With HSE06+SOC, we obtain for mobile electrons in Ca3As2P [#189] a Seebeck coefficient at 900 K (doping 1e+18 per cm³) of -245 μV/K, a Seebeck coefficient at 900 K (doping 1e+19 per cm³) of -328 μV/K, a Seebeck coefficient at 900 K (doping 1e+20 per cm³) of -226 μV/K and a Seebeck coefficient at 900 K (doping 1e+21 per cm³) of -70 μV/K.

Calculations on Nd2Fe2Si2C [#12] with DFT (r2SCAN) yield a plasma frequency of 1.26 eV, a rms Fermi velocity of 1.96 ×10⁵ m/s, a resistivity times mean free path of 68.6 ×10⁻¹⁶ Ω m², a lowest plasma frequency of 1.11 eV, a highest plasma frequency of 1.36 eV and a resistivity times mean free path along best axis of 60.9 ×10⁻¹⁶ Ω m².

Calculations on intermetallic MnCo2Al [#225] ((111) biaxial strain, ε = +1.2%) with DFT (r2SCAN) yield a lowest optical phonon at the zone centre (negative if imaginary) of 232.6 cm⁻¹.

Calculations on the zinc manganese telluride Zn4MnTe5 [#82] with r2SCAN+rVV10 yield a highest phonon frequency of 210 cm-1, a highest longitudinal phonon frequency at gamma of 210 cm-1, a mean phonon frequency of 128 cm-1, a Debye temperature of the mean phonon frequency of 246 K, a widest phonon gap of 24 cm-1 and a zero point energy of 23.8 meV/atom.

Calculations on an Al vacancy defect (v_Al) in silver indium aluminum selenide Ag3InAl2Se6 [#82] (crystallographic site 2d, (x, y, z) = (0, 0.5, 0.75)) with r2SCAN+rVV10 with HSE06 band edges yield a transition level above valence band (-2/-3) of 1.41 eV and a transition level below conduction band (-2/-3) of 0.40 eV.

With r2SCAN+rVV10, we obtain for the calcium zinc germanide Ca2Zn5Ge [#11] a density of 5.42 g/cm³, an energy above competing phases of 61 meV/atom, a cohesive energy of 2.46 eV/atom and a states at Fermi level of 0.28 per eV per atom.

With r2SCAN with HSE06 band edges, we obtain for interstitial H in SrSnV2O8 [C2/c] (in the growth that favours it most) a formation energy with Fermi level at valence band top (charge +1) of -2.49 eV, a formation energy with Fermi level at valence band top (charge 0) of 1.10 eV and a formation energy with Fermi level at valence band top (charge -1) of 6.65 eV.

Calculations on ZnPdTeO6 [#163] (T/K = 300) with DFT (r2SCAN) yield a lattice thermal conductivity (a) of 11 W/(m K), a lattice thermal conductivity (b) of 11 W/(m K) and a lattice thermal conductivity (c) of 5.4 W/(m K).

Calculations on linzhiite (iron disilicide) ((001) biaxial strain, ε = -1.6%) with DFT (r2SCAN) yield a lowest optical phonon at the zone centre (negative if imaginary) of 246.6 cm⁻¹.

With r2SCAN+rVV10, we obtain for amorphous In17Sb12Te63Se8 (remark: a learned potential made the glass; this method failed its lab check; its conductivities tend to be low) a Allen-Feldman thermal conductivity (600 K) of 0.146 W/(m K).

With r2SCAN+rVV10, we obtain for the scandium telluride Sc5Te8 [#12] a nearest neighbours (Sc–Te) of 2.84 Å.

Calculations on orpiment (arsenious sulfide) [#14] with r2SCAN+D3 yield a lattice constant a of 4.292 Å, a lattice constant b of 9.631 Å, a lattice constant c of 12.181 Å and a cell angle β of 110.14 degrees. Experimentally, it has a = 4.22, b = 9.57, c = 11.46 Å (monoclinic layered orpiment, powder XRD, on the paper's own axes).

With DFT (r2SCAN), we obtain for the (100) surface plane of strontium niobium oxide SrNb4O6 [#123] (SrNbO3 termination above Nb3O3) a work function of 1.95 eV.

Calculations on Tb [P63/mmc] with DFT (r2SCAN) yield a shear modulus of 25.4 GPa, a Young's modulus of 62.5 GPa, a Poisson ratio of 0.23, a density of 8.16 g/cm³, a hydrostatic bulk modulus of 38.7 GPa and a universal anisotropy index of 0.09. When Tb (hcp, P63/mmc) is measured, the Young's modulus is 57.5 GPa and the Poisson's ratio is 0.26. When Tb (α, hcp, P63/mmc) is measured, the shear modulus is 22.85 GPa, the density is 8.234 g/cm³ (298 K) and the bulk modulus is 39.9 GPa (isothermal).

Calculations on the tantalum vanadium oxide Ta2VO6 [#12] with GW (G₀W₀@r2SCAN) yield a computed widest gap near the Fermi level of 2.479 eV and a computed gap between filled and empty levels of 2.479 eV.

Calculations on ZnNiCrO4 [Imma] with r2SCAN+U yield a density of 5.62 g/cm³.

Calculations on intermetallic Co2GaAl [#225] with DFT (r2SCAN) yield a strongest Raman line of 242 cm-1.

With DFT (PBEsol), we obtain for intermetallic Fe5GaAl4 [#123] a density of states within about 0.2 eV of the Fermi level of 1.067 states/eV per atom, a spin polarisation near the Fermi level of -72.27 %, a shear modulus (Hill average) of 106.9 GPa, a Young's modulus (Hill average) of 270.4 GPa, an elastic constant C11 of 275.8 GPa and an elastic constant C12 of 147.6 GPa.

Calculations on intermetallic CaCu2Zn2 [#139] with hybrid DFT (HSE06) yield a bulk modulus of 60 GPa.

Calculations on beta-silver bismuth diselenide with DFT (r2SCAN) yield a highest mode slope of 3.5 cm-1/GPa, a highest mode Gruneisen parameter of 1.40, a least Gruneisen parameter of modes from 50 cm-1 of 1.0 and a bulk modulus of 61 GPa.

Calculations on BaCo2SbF8 [P-1] with hybrid DFT (HSE06) yield a computed gap of one spin of 4.65 eV.

With DFT (r2SCAN), we obtain for Ca2VO4Cl [#57] an electron Frohlich coupling of 6.72 and a mean longitudinal polar phonon of 50 meV.

With r2SCAN with HSE06 band edges, we obtain for a Ru-on-Mg antisite (Ru_Mg) in lithium magnesium ruthenium hydride LiMg2RuH7 [#194] (remark: further charges may be stable) a zero phonon line (electron capture at charge +1) of 2.57 eV, a relaxation energy (electron capture at charge +1) of 0.86 eV, a mean phonon energy (electron capture at charge +1) of 69 meV, a lower bound on the Huang Rhys factor (electron capture at charge +1) of 12.4, a classical barrier to nonradiative capture (electron capture at charge +1) of 0.85 eV and an emission peak if radiative (electron capture at charge +1) of 1.71 eV.

With r2SCAN+rVV10, we obtain for the cesium thallium silver chloride CsTlAg2Cl4 [#23] a hole mass (along b) of 0.57 m_e, a hole mass (along a) of 0.65 m_e and a hole mass (along c) of 2.1 m_e.